With PBE0, we obtain for Al on La's site next to N on O's site in hexagonal La2O3 in P-3m1 a transition level above valence band (+4/+2) of 2.31 eV and a transition level above valence band (+2/-1) of 2.69 eV. Calculations on rhombohedral SrHfSb$_{2}$ in R3m, no. 160 with r2SCAN+rVV10 yield a nearest neighbours (Hf–Sb) of 2.92 Å and a nearest neighbours (Sr–Sb) of 3.28 Å. Calculations on monoclinic Pb$_{4}$MnSb$_{6}$S$_{14}$ in P2$_{1}$/c, no. 14 with r2SCAN yield a field gradient Vzz (Mn) of -6.24 ×10²¹ V/m², a field gradient's asymmetry (Mn) of 0.47, a quadrupole coupling size (Mn) of 49.8 MHz and a highest NQR line (Mn) of 14.4 MHz. With r2SCAN+rVV10, we obtain for tetragonal Li$_{2}$HgSnSe$_{4}$ in I$\bar{4}$2m, no. 121 a volume of 26 Å³/atom. With r2SCAN+U, we obtain for monoclinic Mn(VO)$_{2}$(PO$_{4}$)$_{2}$ in P2$_{1}$/c, no. 14 a computed least direct gap of 1.75 eV. With r2SCAN+U, we obtain for tetragonal MgCrSi$_{4}$O$_{10}$ in P4/ncc, no. 130 an energy above hull of 55 meV/atom and a density of 3.00 g/cm³. With HSE06, we obtain for In2Se in Pnnm a computed band gap of 0.0 eV. Calculations on tetragonal W$_{2}$Ir$_{9}$Pd in P4/mmm, no. 123 with r2SCAN yield a states at the Fermi level per eV per atom of its element (W 5d) of 0.30, a states at the Fermi level per eV per atom of its element (Ir 5d) of 0.55 and a states at the Fermi level per eV per atom of its element (Pd 4d) of 0.59. Calculations on a C substitutional on As (C$_\text{As}$) in tetragonal SrZnAsF in P4/nmm, no. 129 (at the defect's most favorable μ limit) with r2SCAN with HSE06 band edges (remark: further charges may be stable) yield a formation energy with Fermi level in mid gap of 2.67 eV. Calculations on an oxygen divacancy (v$_\text{O}$–v$_\text{O}$) in alpha-beryllium monoxide with HSE06 (remark: v_O–v_O(-4) may not be converged) yield a transition level above valence band (-2/-4) of 8.69 eV and a transition level below conduction band (-2/-4) of 0.89 eV. With r2SCAN, we obtain for monoclinic Be$_{2}$Ge$_{2}$AsP$_{3}$ in C2, no. 5 an elastic constant (C11) of 177 GPa, an elastic constant (C12) of 53.0 GPa, an elastic constant (C13) of 34.0 GPa, an elastic constant (C22) of 155 GPa, an elastic constant (C23) of 54.3 GPa and an elastic constant (C33) of 173 GPa. With r2SCAN+rVV10, we obtain for monoclinic SrPb$_{2}$O$_{2}$Br$_{2}$ in C2/m, no. 12 an electron mass (at 3° from a) of 0.42 m_e, an electron mass (along b) of 0.53 m_e and an electron mass (at 3° from the normal to the ab plane) of 0.89 m_e. Calculations on hexagonal CaZr$_{2}$Zn$_{6}$ in P6/mmm, no. 191 with r2SCAN yield a states at the Fermi level of 0.37 per eV per atom. With r2SCAN+rVV10 with HSE06 band edges, we obtain for I4/mmm TiAl3(001) on P-1 CaGe2O5(010) (remark: this method failed a lab check: a barrier's change between two metals on one substrate) an electron barrier of 0.20 eV and a hole barrier of 4.47 eV. Calculations on orthorhombic NbVCoPt in Pmmm, no. 47 with r2SCAN yield a reflectance (450 nm) of 57 %, a reflectance (550 nm) of 58 %, a reflectance (633 nm) of 60 % and a reflectance (650 nm) of 61 %. Calculations on V2Mo2Al in C2/m with r2SCAN yield a states at the Fermi level of 0.58 per eV per atom. Calculations on rhombohedral NpZr$_{3}$N$_{6}$ in R$\bar{3}$, no. 148 with r2SCAN yield an energy above hull of 0.0 meV/atom, a cohesive energy of 6.70 eV/atom, a density of 7.36 g/cm³ and a formation energy with spin-orbit coupling of -1.710 eV/atom. With r2SCAN, we obtain for the (11$\bar{2}$0) face of trigonal Li$_{3}$MgAu$_{2}$ in P$\bar{3}$m1, no. 164 a work function of 3.4 eV. Calculations on WCoP2 in P63/mmc with r2SCAN yield a mean Bader charge (W) of 0.99 e, a mean Bader charge (Co) of 0.21 e and a mean Bader charge (P) of -0.60 e. Calculations on fcc palladium (under uniaxial strain of -0.8% in the [111] direction) with r2SCAN-L yield a volume of 15 Å³/atom. Measurements on unstrained Pd (Fm-3m) find a volume of 14.75 Å³/atom (diffraction). With r2SCAN, we obtain for rhombohedral Cu$_{3}$NbSe$_{3}$S in R3m, no. 160 (evaluated at temperature T = 600 K) a lattice thermal conductivity (a) of 2.3 W/(m K), a lattice thermal conductivity (b) of 2.3 W/(m K) and a lattice thermal conductivity (c) of 2.2 W/(m K). Calculations on tetragonal Y$_{2}$ScSnC in P4/mmm, no. 123 with r2SCAN yield a colour CIELAB (L*) of 72, a colour CIELAB (a*) of 1, a colour CIELAB (b*) of 2 and a colour CIELAB (C*) of 2. Calculations on tetragonal CaGa$_{2}$Te$_{4}$ in I$\bar{4}$, no. 82 with r2SCAN+rVV10 yield an elastic constant (C16) of 0.6 GPa. With r2SCAN, we obtain for Sr3CaCu2O6 in Cm (at 300 K) a lattice thermal conductivity (a) of 5.6 W/(m K), a lattice thermal conductivity (b) of 6.7 W/(m K) and a lattice thermal conductivity (c) of 4.6 W/(m K).